Compound; Symmetry; Theory; Remark; Result; measured
monoclinic Na3CrF6 (trisodium hexafluorochromate); P2_1/c; r2SCAN+U and HSE06; -; "electronic permittivity 1.99; ionic permittivity 4.45; refractive index 1.41; birefringence 0.004; reflectance below the gap 0.029; electronic polarisability 7.19 Å³ per formula unit"; -
AgAlSi3O8; P-1; HSE06; -; "electronic permittivity 2.54; refractive index 1.59; birefringence 0.022; reflectance below the gap 0.052; electronic polarisability 13.7 Å³ per formula unit"; -
rhombohedral MnCN2 (manganese(II) carbodiimide); R-3m; HSE06, on the structure from r2SCAN; -; electronic permittivity 4.39; -
C-type lutetium sesquioxide; -; r2SCAN; -; "electronic permittivity 3.87; ionic permittivity 8.76; refractive index 1.97; birefringence 0.000; reflectance below the gap 0.106; electronic polarisability 8.11 Å³ per formula unit"; electronic permittivity 4, refractive index 1.9349 (at 589 nm)
tetragonal BaSr2AlO4F; I4/mcm; HSE06; -; "electronic permittivity 3.19; refractive index 1.78; birefringence 0.019; reflectance below the gap 0.079; electronic polarisability 13.4 Å³ per formula unit"; -
tetragonal Ga2GeTe; I-42d; r2SCAN; -; "electronic permittivity 13.82; lowest optical vibration at Γ 61 cm⁻¹; highest vibration at Γ, with the longitudinal shift 295 cm⁻¹; mean frequency of the polar vibrations 163 cm⁻¹"; -
orthorhombic CaLu2S4; Pnma; r2SCAN; -; "electronic permittivity 5.69; ionic permittivity 8.87; refractive index 2.39; birefringence 0.119; reflectance below the gap 0.168; electronic polarisability 23.0 Å³ per formula unit"; -
PbFCl-type NdSeF; -; r2SCAN; -; "electronic permittivity 6.10; ionic permittivity 9.56; refractive index 2.47; birefringence 0.350; reflectance below the gap 0.179; electronic polarisability 8.78 Å³ per formula unit"; -
orthorhombic CoC4N2H4Cl2; Cmmm; HSE06; -; "electronic permittivity 3.26; refractive index 1.81; birefringence 0.198; reflectance below the gap 0.082; electronic polarisability 15.0 Å³ per formula unit"; -
monoclinic CsMoO2(NO3)3; C2; r2SCAN; -; "electronic permittivity 2.50; ionic permittivity 3.17; refractive index 1.58; birefringence 0.109; reflectance below the gap 0.051; electronic polarisability 19.8 Å³ per formula unit"; -
orthorhombic Er2HfS5; Pnma; r2SCAN; -; "electronic permittivity 8.00; ionic permittivity 9.98; refractive index 2.83; birefringence 0.046; reflectance below the gap 0.228; electronic polarisability 26.5 Å³ per formula unit"; -
orthorhombic Rb3Ti2Br9; Cmc2_1; r2SCAN+U+rVV10 and PBEsol+U; has imaginary modes; "electronic permittivity 3.59; ionic permittivity 4.53; refractive index 1.89; birefringence 0.060; reflectance below the gap 0.095; electronic polarisability 48.9 Å³ per formula unit"; -
rhombohedral TlSmTe2; R-3m; r2SCAN and r2SCAN+rVV10; -; "electronic permittivity 9.12; ionic permittivity 11.4; refractive index 3.02; birefringence 0.039; reflectance below the gap 0.252; electronic polarisability 24.4 Å³ per formula unit"; -
tetragonal MnSbF4; I4_1/amd; HSE06; -; "electronic permittivity 4.33; refractive index 2.08; birefringence 0.130; reflectance below the gap 0.123; electronic polarisability 12.0 Å³ per formula unit"; -
rhombohedral Ba(BF4)2 (barium tetrafluoroborate); R-3m; r2SCAN; -; "electronic permittivity 2.00; ionic permittivity 4.39; refractive index 1.41; birefringence 0.015; reflectance below the gap 0.029; electronic polarisability 8.32 Å³ per formula unit"; -
tetragonal LiMnAs; P4/nmm; r2SCAN and HSE06; -; "electronic permittivity 7.81; ionic permittivity 3.33; refractive index 2.79; birefringence 0.228; reflectance below the gap 0.224; electronic polarisability 9.03 Å³ per formula unit"; -
rhombohedral CsLuS2; R-3m; r2SCAN and r2SCAN+rVV10; -; "electronic permittivity 4.77; ionic permittivity 6.64; refractive index 2.18; birefringence 0.130; reflectance below the gap 0.138; electronic polarisability 14.5 Å³ per formula unit"; -
tetragonal KAgF4 (potassium tetrafluoroargentate); I4/mcm; r2SCAN; -; "electronic permittivity 2.38; ionic permittivity 2.19; refractive index 1.54; birefringence 0.061; reflectance below the gap 0.046; electronic polarisability 7.42 Å³ per formula unit"; -
LaNiB3O7; Cmme; r2SCAN+U and HSE06; -; "electronic permittivity 3.53; ionic permittivity 8.27; refractive index 1.88; birefringence 0.021; reflectance below the gap 0.093; electronic polarisability 12.0 Å³ per formula unit"; -
orthorhombic In4SeS3; Pmn2_1; HSE06; -; "electronic permittivity 6.26; refractive index 2.50; birefringence 0.104; reflectance below the gap 0.184; electronic polarisability 36.7 Å³ per formula unit"; -
monoclinic ZnGa2SnN4; Pc; r2SCANh; -; "electronic permittivity 5.72; lowest optical vibration at Γ 113 cm⁻¹; highest vibration at Γ, with the longitudinal shift 729 cm⁻¹"; -
monoclinic BS2F3; C2/c; HSE06; -; "electronic permittivity 2.90; refractive index 1.70; birefringence 0.630; reflectance below the gap 0.068; electronic polarisability 10.1 Å³ per formula unit"; -
rhombohedral Mg3N2 (trimagnesium dinitride); R-3c; r2SCAN; -; "electronic permittivity 5.40; ionic permittivity 6.38; refractive index 2.32; birefringence 0.178; reflectance below the gap 0.159; electronic polarisability 8.49 Å³ per formula unit"; Mg3N2 (Ia-3): refractive index 2.3 (film, at 886 nm, spectroscopic ellipsometry)
Sr3Se2S; P-3m1; HSE06; -; "electronic permittivity 4.52; refractive index 2.13; birefringence 0.003; reflectance below the gap 0.130; electronic polarisability 22.6 Å³ per formula unit"; -
rhombohedral MgGa2O4 (magnesium gallium oxide); R3m; r2SCAN; -; "electronic permittivity 3.56; ionic permittivity 6.48; refractive index 1.89; birefringence 0.036; reflectance below the gap 0.094; electronic polarisability 7.87 Å³ per formula unit"; MgGa2O4 (spinel, Fd-3m): refractive index 2 (single crystal, at 300 nm, ellipsometry)
tetragonal La4Si2O7Se3; I4_1/amd; HSE06; -; "electronic permittivity 4.92; refractive index 2.22; birefringence 0.021; reflectance below the gap 0.143; electronic polarisability 37.8 Å³ per formula unit"; -
monoclinic Ga2AlVO6; C2/c; r2SCAN+U and HSE06; -; "electronic permittivity 3.68; ionic permittivity 6.23; refractive index 1.92; birefringence 0.066; reflectance below the gap 0.099; electronic polarisability 11.6 Å³ per formula unit"; -
paratellurite (tellurium(IV) oxide); -; PBE+D3; -; electronic permittivity 5.89; electronic permittivity 5.38 (alpha, tetragonal paratellurite, single crystal, along c, 300 K, FT-IR reflectance)
monoclinic Ba3CuNb2O9 (barium copper niobate); C2/m; r2SCAN and HSE06; -; "electronic permittivity 4.61; ionic permittivity 39.5; refractive index 2.15; birefringence 0.052; reflectance below the gap 0.133; electronic polarisability 26.8 Å³ per formula unit"; -
Cd2Ge2AsP3; C2; r2SCAN; -; "electronic permittivity 11.5; ionic permittivity 2.42; refractive index 3.40; birefringence 0.043; reflectance below the gap 0.297; electronic polarisability 34.4 Å³ per formula unit"; -
orthorhombic MgV2O5; Cmcm; HSE06; -; "electronic permittivity 3.40; refractive index 1.84; birefringence 0.062; reflectance below the gap 0.088; electronic polarisability 10.7 Å³ per formula unit"; -
monoclinic lanthanum monosilicate; -; HSE06; -; "electronic permittivity 3.43; refractive index 1.85; birefringence 0.039; reflectance below the gap 0.089; electronic polarisability 12.5 Å³ per formula unit"; refractive index 1.875 (at 589 nm, greatest principal value)